{"formula": "CdGePAs", "sg": "Cc", "xc": "r²SCAN", "mean atomic volume [Å3/atom]": 23.8}
{"formula": "MgPb3Sn2Te6", "sg": "P3m1", "xc": "PBEsol", "mean atomic volume [Å3/atom]": 31.4}
{"formula": "TiRuAl2", "sg": "F-43m", "xc": "PBEsol", "mean atomic volume [Å3/atom]": 14.2}
{"formula": "CrNi4Zn3", "sg": "P4/mmm", "xc": "r²SCAN", "mean atomic volume [Å3/atom]": 11.6}
{"formula": "MgHf2Ti3N6", "sg": "C2/m", "xc": "r²SCAN", "mean atomic volume [Å3/atom]": 10.3}
{"formula": "Zn3Al2S5Se", "sg": "R3", "xc": "SevenNet-l3i5 (machine-learned potential)", "mean atomic volume [Å3/atom]": 21.9}
{"formula": "SrZnAl3", "sg": "I-4m2", "xc": "r²SCAN", "mean atomic volume [Å3/atom]": 21.5}
{"formula": "Bi7GaGe8Te20", "sg": "P3m1", "xc": "LDA", "mean atomic volume [Å3/atom]": 28.8}
{"formula": "K2PtCl4", "sg": "P4/mmm", "xc": "r²SCAN", "mean atomic volume [Å3/atom]": 29.1, "measured": "volume 29.23 Å³/atom (diffraction)"}
{"formula": "Li2TlGaTe4", "sg": "I-4", "case": "uniaxial strain ∥ [001]: +1%", "xc": "PBEsol", "mean atomic volume [Å3/atom]": 31.4}
{"formula": "BaCaRu2O6", "sg": "Pmn21", "xc": "MACE-MPA-0 (machine-learned potential)", "mean atomic volume [Å3/atom]": 12.7}
{"formula": "CuBiW2O8", "sg": "P1", "xc": "r²SCAN", "mean atomic volume [Å3/atom]": 13.3, "measured": "volume 13.12 Å³/atom (diffraction)"}
{"formula": "CsRbPdSe2", "sg": "C2/m", "case": "C2/m atomic arrangement with 43% mixed pairs", "xc": "PBEsol", "mean atomic volume [Å3/atom]": 29.9}
{"formula": "Ac3O4At", "sg": "P4/mmm", "xc": "r²SCAN", "mean atomic volume [Å3/atom]": 23.7}
{"formula": "Ruddlesden–Popper NaLaTiO4", "xc": "MACE-MPA-0 (machine-learned potential)", "mean atomic volume [Å3/atom]": 13.5}
{"formula": "InGaAsSb", "sg": "Pmm2", "case": "uniaxial strain ∥ [100]: -3%", "xc": "MACE-MPA-0+D3(BJ) (machine-learned potential)", "mean atomic volume [Å3/atom]": 28.2}
{"formula": "EuHg2", "sg": "P6/mmm", "xc": "r²SCAN", "mean atomic volume [Å3/atom]": 26.7, "measured": "volume 26.42 Å³/atom (diffraction)"}
{"formula": "Ba4SbP", "sg": "P4/mmm", "xc": "LDA", "mean atomic volume [Å3/atom]": 38.4}
{"formula": "CuGe2As3", "sg": "Imm2", "xc": "PBEsol", "mean atomic volume [Å3/atom]": 21.9}
{"formula": "BeB2S4", "sg": "I-4", "xc": "PBEsol", "mean atomic volume [Å3/atom]": 13.8}
{"formula": "(CH3NH3)2NaRuBr6", "sg": "C2/m", "xc": "r²SCAN+rVV10", "mean atomic volume [Å3/atom]": 13.8}
{"formula": "Ge4SSe6Te", "sg": "P3m1", "xc": "r²SCAN+D3(BJ)", "mean atomic volume [Å3/atom]": 23.0}
{"formula": "Cu2GaBTe4", "sg": "I-4", "case": "uniaxial strain ∥ [100]: -1%", "xc": "r²SCAN", "mean atomic volume [Å3/atom]": 24.3}
{"formula": "BeAlSiO4(OH)", "sg": "P21/c", "xc": "r²SCANh", "mean atomic volume [Å3/atom]": 8.6, "measured": "volume 8.67 Å³/atom (diffraction)"}
{"formula": "Co5MnO12", "sg": "C2/m", "xc": "r²SCAN+U+rVV10", "mean atomic volume [Å3/atom]": 10.0}
{"formula": "caesium cyanide (CsCN)", "sg": "R3m", "xc": "PET-OMat-S (machine-learned potential)", "mean atomic volume [Å3/atom]": 26.6}
{"formula": "ScRh2Sn2", "sg": "Pmmn", "xc": "r²SCAN", "mean atomic volume [Å3/atom]": 19.1}
{"formula": "TbMoFe11", "sg": "Imm2", "xc": "r²SCAN", "mean atomic volume [Å3/atom]": 13.4}
{"formula": "zinc-blende InP", "sg": "F-43m", "case": "+1% biaxial strain in the (110) plane", "xc": "r²SCAN0", "mean atomic volume [Å3/atom]": 25.6, "measured": "unstrained InP (F-43m): volume 25.41 Å³/atom (diffraction)"}
{"formula": "Cs3K3Te2Se4", "sg": "P-62m", "xc": "r²SCAN+rVV10", "mean atomic volume [Å3/atom]": 41.8}
{"formula": "CsNa5Bi2", "sg": "P3m1", "xc": "PBEsol", "mean atomic volume [Å3/atom]": 36.3}
{"formula": "barium tellurite (BaTeO3)", "sg": "P21/m", "xc": "PET-OMAD-S (machine-learned potential)", "mean atomic volume [Å3/atom]": 18.5, "measured": "volume 18.76 Å³/atom (diffraction)"}